r²SCAN+U gives VBr2Cl [No. 70] a ρ_calc of 3.69 g cm⁻³ and a decomposition energy ΔEd (compound minus competing phases) of 4 meV/atom.
DFT-r2SCAN gives BaNi3In4Ga [No. 191] a bulk modulus of 53 GPa.
DFT (LDA) gives antiperovskite Ti3AlC a DOS within ~0.2 eV of EF of 0.601 states/eV per atom.
r²SCAN+rVV10 predicts that CsLiRu2O6 [No. 162] has a heat of formation of -1.5 eV per atom.
DFT-r2SCAN gives VNiSb [No. 216] a planar-surface αs of 55 %, a plasmonic quality factor −ε1/ε2 at 633 nm of 0.00, an optical reflectivity at a wavelength of 633 nm of 42 %, a luminous transmittance in daylight (10 nm film) of 26 %, a difference in reflectivity between polarization directions at a wavelength of 633 nm of 0 points and a mean interband contribution to Im ε between 800 and 2500 nm of 18.3.
DFT-PBE predicts that B2 ScAg [No. 221] has a volume per atom of 20 A^3/atom. In the lab, it shows a volume of 19.86 Å³/atom (diffraction).
DFT-PBE predicts that BaSrEr2Se3S2 [No. 36] has a heat of formation of -2.0 eV per atom.
DFT-HSE06 predicts that SrSn3Te4 [P4/mmm] has a computed min. direct gap of 0.53 eV.
HSE06 defect energies with mass action gives WSe2, doped with 10^20.65 cm⁻³ Ta, grown at 1100 °C with anion share 0.3 and 10^−3.5 bar of hydrogen, annealed at 425 °C a log10 p (cm^-3) of 20.65, a log10 dopant solubility [cm^-3] of 20.99 and a thermodynamic supersaturation of -0.232 eV.
PET-MAD-S 1.6 (machine-learned potential) gives PbBe2P2 [No. 164] a lowest zone-center optical phonon frequency (negative if imaginary) of 41.44 1/cm.
DFT-HSE06 gives YTaO4 [No. 65] a computed Eg^dir of 4.192 eV. Measurements on YTaO4 (C2/c) find a band gap of 5.0 eV (transmittance).
DFT-r2SCAN gives hcp Ag [No. 194] a bulk resistivity at room temperature of 2 μΩ cm. Experiment gives Ag (fcc, Fm-3m) a resistivity of 1.61 μΩ cm (298 K).
rev-vdW-DF2 gives TlAl4P3S2 [No. 115] a ρ_calc of 3.57 g cm⁻³ and a decomposition energy ΔEd (compound minus competing phases) of 34 meV/atom.
DFT-PBEsol predicts that breithauptite (NiSb) [No. 194] has a volume per atom of 17 A^3/atom. Experimentally, it has a volume of 17.28 Å³/atom (diffraction).
PET-MAD-S 1.6 (machine-learned potential) predicts that ordered Sn0.25Si0.75 [No. 156] (-1% biaxial strain in the (0001) plane) has an elastic strain energy of 2.418 meV/atom and an average in-plane stress (tensile positive) of -1.665 GPa.
r²SCAN+U+rVV10 gives olivine MnPO4 a maximum magnetic moment on an individual atom of 3.29 μB, a magnetization of 0.00 T and an energy of the lowest non-ferromagnetic order relative to the ferromagnetic state of -12 meV per magnetic atom.